First-principles data

r²SCAN gives CaCu5-type LaNi5 (P6/mmm) a highest magnetic moment on any atom of 0.49 μB, a magnetic polarization J of 0.25 T, a spin polarization ratio at the Fermi energy (absolute value) of 56 % and an energy change from FM to the most stable non-FM ordering of 25 meV per magnetic atom.
r²SCAN+U gives Y₃TiO₆ (R-3, No. 148) (remark: the magnetic order is undecided) a highest magnetic moment on any atom of 0.72 μB, a magnetic polarization J of 0.08 T and an energy change from FM to the most stable non-FM ordering of 0.0 meV per magnetic atom.
r²SCAN+U+rVV10 gives CuCrO2 (R-3m) a highest magnetic moment on any atom of 2.42 μB, a magnetic polarization J of 0.00 T and an energy change from FM to the most stable non-FM ordering of -10 meV per magnetic atom. As measured, CuCrO2 (R-3m) has an ordered moment of 2.8 μB (for Cr, give or take 0.2, the largest moment of an elliptical helix, at 5 K, by neutron diffraction, on a single crystal).
r²SCAN predicts that Mn2Pd5Cu (I4/mmm) has a highest magnetic moment on any atom of 4.14 μB, a magnetic polarization J of 0.93 T, a spin polarization ratio at the Fermi energy (absolute value) of 31 % and an energy change from FM to the most stable non-FM ordering of 8 meV per magnetic atom.
r²SCAN predicts that Ti₅HgPbB₈ (P3m1, No. 156) (remark: the magnetic order is undecided) has a highest magnetic moment on any atom of 0.41 μB, a magnetic polarization J of 0.07 T, a spin polarization ratio at the Fermi energy (absolute value) of 31 % and an energy change from FM to the most stable non-FM ordering of -0.2 meV per magnetic atom.
r²SCAN+rVV10 predicts that Zr₅Ga₄ (P6₃/mcm, No. 193) (remark: the magnetic order is undecided) has a highest magnetic moment on any atom of 0.08 μB, a magnetic polarization J of 0.03 T, a spin polarization ratio at the Fermi energy (absolute value) of 6 % and an energy change from FM to the most stable non-FM ordering of 1 meV per magnetic atom.
PBEsol gives FeCo2Os (Cmcm) a highest magnetic moment on any atom of 1.43 μB, a magnetic polarization J of 0.00 T, a spin polarization ratio at the Fermi energy (absolute value) of 0.00 % and an energy change from FM to the most stable non-FM ordering of -38 meV per magnetic atom.
r²SCAN predicts that GdInO₂ (R-3m, No. 166) has a highest magnetic moment on any atom of 6.85 μB, a magnetic polarization J of 0.00 T and an energy change from FM to the most stable non-FM ordering of -5 meV per magnetic atom.
r²SCAN+U predicts that CoRh₃O₆ (Pnma, No. 62) has a highest magnetic moment on any atom of 2.32 μB, a magnetic polarization J of 0.22 T, a spin polarization ratio at the Fermi energy (absolute value) of 97 % and an energy change from FM to the most stable non-FM ordering of 9 meV per magnetic atom.
r²SCAN+rVV10 predicts that VSI (Pnma) has a highest magnetic moment on any atom of 1.74 μB, a magnetic polarization J of 0.30 T and an energy change from FM to the most stable non-FM ordering of 1 meV per magnetic atom.
r²SCAN+U gives CuCdO₂ (P2₁/c, No. 14) a highest magnetic moment on any atom of 0.66 μB, a magnetic polarization J of 0.25 T and an energy change from FM to the most stable non-FM ordering of 1 meV per magnetic atom.
r²SCAN+rVV10 gives Cr₂SiOSe₄ (C2/m, No. 12) (remark: the magnetic order is undecided) a highest magnetic moment on any atom of 3.32 μB, a magnetic polarization J of 0.42 T, a spin polarization ratio at the Fermi energy (absolute value) of 98 % and an energy change from FM to the most stable non-FM ordering of 0.0 meV per magnetic atom.
r²SCAN gives Ti₂ReO₆ (P2₁/c, No. 14) a highest magnetic moment on any atom of 0.82 μB, a magnetic polarization J of 0.00 T and an energy change from FM to the most stable non-FM ordering of -149 meV per magnetic atom.
r²SCAN gives Fe₆BP (C2, No. 5) a highest magnetic moment on any atom of 2.71 μB, a magnetic polarization J of 1.98 T, a spin polarization ratio at the Fermi energy (absolute value) of 46 % and an energy change from FM to the most stable non-FM ordering of 62 meV per magnetic atom.
r²SCAN+U gives Sr₃Ti₂TcO₉ (C2/c, No. 15) a highest magnetic moment on any atom of 1.55 μB, a magnetic polarization J of 0.00 T and an energy change from FM to the most stable non-FM ordering of -67 meV per magnetic atom.
r²SCAN+rVV10 predicts that CuGe₂O₅ (Pmma, No. 51) has a highest magnetic moment on any atom of 0.62 μB, a magnetic polarization J of 0.00 T and an energy change from FM to the most stable non-FM ordering of -21 meV per magnetic atom.